{"formula": "NiO (cubic, Fm-3m, 8 atoms per cell, powder, 298 K, crystallite size 13.6 nm, X-ray diffraction)", "source": "lab-measured", "cell volume [Å³]": 73}
{"formula": "ZnCu2GeSe4 (I-42m, Z = 2, diffraction)", "source": "lab-measured", "cell volume [Å³]": 348}